{"compound": "MgCN2", "space_group": "R-3m", "method": "r²SCAN", "E_form [eV per atom]": -0.8, "measured": "formation enthalpy -60.3 kcal/mol (298 K)"}
{"compound": "ZrSnSe4", "space_group": "P2/m", "system": "free-standing 2D crystal, N = 3 layers", "method": "PBE+D3(BJ)", "cleaving energy [J m-2]": 0.4}
{"compound": "BiP4TaO10", "space_group": "Pc", "method": "MACE-MPA-0 (machine-learned potential)", "GH [GPa]": 18.92, "aggregate Young's modulus Y (VRH) [GPa]": 49.56}
{"compound": "La3RuN", "space_group": "Pnma", "method": "r²SCAN", "root-mean-square band velocity at EF [10⁵ m/s]": 2.95}
{"compound": "rock-salt SnSb", "space_group": "Fm-3m", "method": "PET-OMAD-S (machine-learned potential)", "bulk elastic modulus [GPa]": 55}
{"compound": "KCd", "space_group": "P63/mmc", "method": "r²SCAN", "crystal density [g/cm³]": 3.50, "density of states at the Fermi level [per eV per atom]": 0.46}
{"compound": "AcH3", "space_group": "P63/m", "method": "DFT-LDA", "inverse absorption coefficient α⁻¹ at 30.4 nm from time-dependent density functional theory [nm]": 76.2, "inverse absorption coefficient α⁻¹ at 58.4 nm from time-dependent density functional theory [nm]": 13.9, "TDDFT reflectance at 30.4 nm [%]": 0.27, "TDDFT reflectance at 58.4 nm [%]": 2.9, "α⁻¹(30.4 nm)/α⁻¹(58.4 nm)": 5.5}
{"compound": "alpha-BaZr(PO4)2", "space_group": "C2/m", "method": "r²SCAN", "crystal density [g/cm³]": 3.85, "energy above the lowest-energy combination of other phases [meV per atom]": -13, "cohesive energy (E_coh) [eV per atom]": 6.18}
{"compound": "rock-salt cadmium oxide", "method": "GGA-PBEsol", "remark": "without LO-TO splitting", "highest phonon wavenumber at q = 0 (without LO–TO splitting) [1/cm]": 259, "measured": "highest zone-centre phonon 262 cm⁻¹ (rocksalt, infrared measurements)"}
{"compound": "Y3Ta2N6", "space_group": "I4/mmm", "method": "r²SCAN", "crystal density [g/cm³]": 7.84, "cohesive energy (E_coh) [eV per atom]": 6.78, "density of states at the Fermi level [per eV per atom]": 0.11}
{"compound": "Mo2ReO8", "space_group": "C2/m", "method": "r2SCAN+rVV10", "E_form [eV per atom]": -1.9}
{"compound": "MoTc2Si", "space_group": "Fm-3m", "method": "DFT-LDA", "inverse absorption coefficient α⁻¹ at 30.4 nm from time-dependent density functional theory [nm]": 9.6, "inverse absorption coefficient α⁻¹ at 58.4 nm from time-dependent density functional theory [nm]": 6.1, "TDDFT reflectance at 30.4 nm [%]": 1.53, "TDDFT reflectance at 58.4 nm [%]": 29.2}
{"compound": "Mg2TeS", "space_group": "I-42d", "method": "a fit to the RPA's screening (on r2SCAN's bands)", "screening wavenumber [Å⁻¹]": 1.14}
{"compound": "LuMgSn", "space_group": "I4/mmm", "method": "r²SCAN", "E_form [eV per atom]": -0.6}
{"compound": "Ti3WAl2C2", "space_group": "P3m1", "method": "GGA-PBEsol", "lowest Γ-point phonon frequency excluding acoustic modes (imaginary reported as negative) [1/cm]": 86.75, "e-ph resistivity at room temperature (I ∥ ab) [μΩ-cm]": 24.08, "e-ph resistivity at room temperature (I ∥ c) [μΩ-cm]": 176.3, "e-ph coupling constant": 0.237, "conduction-electron mean free path at room temperature [nm]": 9.158}
{"compound": "Ti2RhB2", "space_group": "Cmmm", "method": "linear response in PBEsol", "dimensionless e-ph coupling constant": 0.43}